Q: What does r2SCAN + spin-orbit coupling give for tetragonal SrBiS2F (P4/nmm) (remark: The undoped crystal's own electrons and holes change the coefficient by 10 μV/K or more up to 10¹⁸ per cm³ at 600 K and up to 10¹⁹ at 900 K, and the second set's often at heavier doping and lower temperature too. Those values, of which some even have their sign reversed, hang on the gap, and on giving electrons and holes the same relaxation time. r2SCAN usually makes a gap too narrow. HSE06 gives these bands a gap of 0.70 eV)?
A: The undoped a-axis Seebeck coefficient at 300 K is -218 μV K⁻¹, the undoped a-axis Seebeck coefficient at 600 K is -140 μV K⁻¹, the undoped a-axis Seebeck coefficient at 900 K is -120 μV K⁻¹ and the thermoelectric power of the undoped crystal parallel to the c axis at 900 K is 310 μV K⁻¹.

Q: What does DFT (r2SCAN) give for monoclinic KV5S8 (Cm)?
A: The effective valence band density of states (300 K) is 5.6e+19 cm⁻³, the ΔE to next VB (same spin) is 0.31 eV and the energy offset to the valence-band maximum of the other spin channel is 0.10 eV.

Task: estimate the DFT (r2SCAN) result for orthorhombic MgNb2S4(100) (Pnnm) (a half layer of MgNb2 termination above 2 S, 2 S, MgNb2 and 2 S).
Answer: surface relaxation Δz of the outer Nb atoms (relative to the slab center, outward positive) -0.22 Å and surface relaxation Δz of the outer Mg atoms (relative to the slab center, outward positive) -1.92 Å

Task: estimate the DFT (r2SCAN) result for triclinic Rb2Bi(ClO4)5 (P-1).
Answer: ⟨V_Bader⟩(Rb) 26.9 Å³, ⟨V_Bader⟩(Bi) 16.9 Å³, ⟨V_Bader⟩(Cl) 5.3 Å³ and ⟨V_Bader⟩(O) 16.3 Å³

Task: estimate the DFT-PBEsol result for tetragonal FeCo4Ni4 (I4/mmm).
Answer: electron-phonon resistivity at 300 K 2.2 uOhm cm

Task: estimate the DFT (r2SCAN) result for tetragonal TiRh2Cu (P4/mmm).
Answer: electric field gradient Vzz at Ti -0.95 ×10²¹ V/m², EFG asymmetry parameter η at the Ti site 0.00, Ti quadrupolar coupling magnitude 5.65 MHz, highest NQR transition frequency for Ti 1.21 MHz, electric field gradient Vzz at Rh -7.05 ×10²¹ V/m² and EFG asymmetry parameter η at the Rh site 0.00

Task: estimate the DFT (r2SCAN) result for trigonal MnNi3Al2 (P-3m1).
Answer: enthalpy of formation -0.55 eV/atom

Task: estimate the DFT (r2SCAN) result for La2CoNi3Sb4 (P-4m2).
Answer: Ni–Sb nearest-neighbor distance 2.53 Å, Co–Sb nearest-neighbor distance 2.60 Å and La–Co nearest-neighbor distance 3.30 Å

Task: estimate the AMSET without the carriers' screening of phonons (r2SCAN's bands fitted to HSE06's, with spin-orbit coupling) result for BiIrTe (P213) (temperature: 600, bands: hse06, carriers: holes, doping: 19).
Answer: μh (AMSET, 600 K) 129 cm²/Vs, AMSET hole mobility along the second-best axis at 600 K 129 cm²/Vs, polar optical phonon (POP) fraction of intrinsic hole scattering at 600 K 88 %, polar optical phonon scattering rate of holes in the pure crystal at 600 K 32.3 per ps, hole mobility at p = 10¹⁹ cm⁻³ and 600 K (AMSET) 110 cm²/Vs and AMSET-predicted p-type electrical conductivity at a carrier density of 10¹⁹ cm⁻³ and T = 600 K 176 S/cm

Task: estimate the r2SCAN+rVV10 result for the (112) surface of BaCaTe4 (P4/nbm).
Answer: VBM depth below vacuum 4.14 eV

Task: estimate the DFT (r2SCAN) result for Hf3Co2Si3 (Cmcm).
Answer: Co–Si nearest-neighbor distance 2.25 Å and Hf–Si nearest-neighbor distance 2.66 Å

In the lab, unstrained VCo3 (P6/mmm) shows a volume of 11.21 Å³/atom (diffraction).
Task: estimate the DFT-PBEsol result for cubic VCo3 (Pm-3m) ((001)-plane biaxial strain: +0.8%).
Answer: mean atomic volume 10.5 Å³ per atom

Q: What does DFT (r2SCAN) give for EuAu2In4 (Pnma)?
A: The calculated electronic band gap is 0.00 eV.

Task: estimate the hybrid DFT (HSE06) result for W migration by the interstitial mechanism in BAs (zinc-blende, charge 0) (remark: In r2SCAN the search met a form with two or more host atoms on other elements' sites, 2.8 eV under the path's top; r2SCAN's value in the smaller cell, where this and the later corrections are taken, differs from the larger cell's by 0.29 eV; this method missed its lab check).
Answer: migration barrier in all three dimensions 3.49 eV

Q: What does r2SCAN+U give for orthorhombic TlNiO3 (thallium nickelate) (Pnma)?
A: The mean Bader effective charge QB of Tl is 1.65 e, the mean Bader effective charge QB of Ni is 1.46 e and the mean Bader effective charge QB of O is -1.04 e.

Task: estimate the r2SCAN+rVV10 with HSE06 band edges result for the rhombohedral InSe(0001)/monoclinic Y2SiO5(10-1) heterojunction.
Answer: VBO (InSe − Y2SiO5) 2.03 eV and CBO (InSe − Y2SiO5) -3.41 eV